First-principles data

FeAu₂Cu in P4/mmm, No. 123 by PET-OMat-S (machine-learned potential) → min. optical phonon freq. at Γ (imag. as negative) 67.90 cm-1
Ta₂NbIr in P4₂/mmc, No. 131 by GGA-PBEsol → min. optical phonon freq. at Γ (imag. as negative) 94.20 cm-1, phonon-limited in-plane resistivity ρ_ab at 300 K 28.95 μΩ cm, c-axis resistivity due to electron-phonon scattering at 300 K 27.27 μΩ cm, electron-phonon coupling parameter 0.380, electron mean free path λ (300 K) 5.896 nm
InAl₄N₂As₃ in I4̄m2, No. 119, in the GaAl₄N₂As₃ lattice by r²SCAN → min. optical phonon freq. at Γ (imag. as negative) 41.92 cm-1
In₂GaTeSe₂ in P3m1, No. 156, -0.8% strain applied along the [112̄0] axis by rVV10 → min. optical phonon freq. at Γ (imag. as negative) 14.04 cm-1
MgMoN₂ in P6₃/mmc, No. 194 by GGA-PBEsol → min. optical phonon freq. at Γ (imag. as negative) 121.7 cm-1, lattice thermal conductivity at 300 K, averaged over x, y and z 55.19 W/m-K, in-plane (⊥ c) lattice thermal conductivity at 300 K 68.60 W/m-K, κ_L along the c axis at 300 K 28.38 W/m-K, directionally averaged lattice thermal conductivity at 300 K without isotope scattering 67.77 W/m-K
Rh₂CuV in Fm3̄m, No. 225 by r²SCAN → min. optical phonon freq. at Γ (imag. as negative) 182.3 cm-1
Cd₃BeN₂O in P4/mmm, No. 123 by SevenNet-0 (machine-learned potential) → min. optical phonon freq. at Γ (imag. as negative) 62.58 cm-1
Sr2PdCu in R3m, -1% biaxial strain in the (11-20) plane by r²SCAN → min. optical phonon freq. at Γ (imag. as negative) 72.78 cm-1
NaNiO₂ in P2₁/c, No. 14, +1.5% [100]/[010] shear strain by GGA-PBEsol → min. optical phonon freq. at Γ (imag. as negative) 137.9 cm-1
MgHgS2 in R-3m, at 4 GPa by GGA-PBEsol → min. optical phonon freq. at Γ (imag. as negative) 76.40 cm-1
berndtite (SnS₂) in P3̄m1, No. 164, +2.4% strain applied along the [112̄0] axis by r2SCAN+D3(BJ) → min. optical phonon freq. at Γ (imag. as negative) 195.1 cm-1, lattice thermal conductivity at 300 K, averaged over x, y and z 10.24 W/m-K, in-plane (⊥ c) lattice thermal conductivity at 300 K 14.32 W/m-K, κ_L along the c axis at 300 K 2.073 W/m-K, directionally averaged lattice thermal conductivity at 300 K without isotope scattering 10.43 W/m-K; vs experiment: SnS2 (P-3m1): thermal conductivity = 3.45 W/(m K) (nanostructure, 16 nm, in the basal plane, 295 K, microfabricated thermoelectric measurement platform)
TiAgAl2 in P-6m2 by BEEF-vdW → min. optical phonon freq. at Γ (imag. as negative) 85.26 cm-1
In₄Al₃P₆As in Cm, No. 8 by PET-MAD-S 1.6 (machine-learned potential) → min. optical phonon freq. at Γ (imag. as negative) 58.04 cm-1
Ge₂SeTe in R3̄m, No. 166 by PET-OMAD-S (machine-learned potential) → min. optical phonon freq. at Γ (imag. as negative) -77.87 cm-1
Ti2W in I4/mmm by HSE → min. optical phonon freq. at Γ (imag. as negative) 161.7 cm-1
CsInS₂ in I4/mcm, No. 140 by PET-OMAD-S (machine-learned potential) → min. optical phonon freq. at Γ (imag. as negative) 46.92 cm-1
CsI₂ in C2/m, No. 12, -2% biaxial strain parallel to (100) by GGA-PBEsol → min. optical phonon freq. at Γ (imag. as negative) 13.58 cm-1, direction-averaged optical dielectric constant 4.786, n_avg (long-wavelength limit, mean over directions) 2.188
Mo3Rh in Immm by MACE-MPA-0 (machine-learned potential) → min. optical phonon freq. at Γ (imag. as negative) 67.38 cm-1
Ti₃Pt in Pm3̄n, No. 223, -2% biaxial strain parallel to (111) by PET-OMAD-S (machine-learned potential) → min. optical phonon freq. at Γ (imag. as negative) 123.8 cm-1
Al₅P₂As₂Bi in R3m, No. 160 by PET-OMAD-S (machine-learned potential) → min. optical phonon freq. at Γ (imag. as negative) 36.04 cm-1
TiGe₂ in P6₂22, No. 180 by r²SCAN → min. optical phonon freq. at Γ (imag. as negative) 106.5 cm-1
Ba2AgCu in R3m, -1% biaxial strain in the (11-20) plane by HSE → min. optical phonon freq. at Γ (imag. as negative) 45.31 cm-1
LuO₃ in Cmcm, No. 63, +1% biaxial strain parallel to (001) by GGA-PBEsol → min. optical phonon freq. at Γ (imag. as negative) -218.0 cm-1
Ca₂NI in P6₃/mmc, No. 194, pressurized to 1 GPa by GGA-PBEsol → min. optical phonon freq. at Γ (imag. as negative) 54.32 cm-1, direction-averaged optical dielectric constant 5.891, n_avg (long-wavelength limit, mean over directions) 2.427, Δn (n_e − n_o) 0.015